Computed values

| compound | symmetry | measured | functional | cell volume per atom [Å3/atom] |
|---|---|---|---|---|
| tetragonal AuAgIn4 | P4/mmm, No. 123 | - | BEEF-vdW | 27 |
| tetragonal MgZn2O3 | I4/mmm, No. 139 | - | PBEsol | 10 |
| monoclinic Pb3Zn2Se5 | C2/m, No. 12 | - | PBEsol | 27 |
| K2NiF4-type calcium orthogermanate | - | Ca2GeO4 (Pnma): volume 14.46 Å³/atom (295 K, diffraction) | HSE06 | 12 |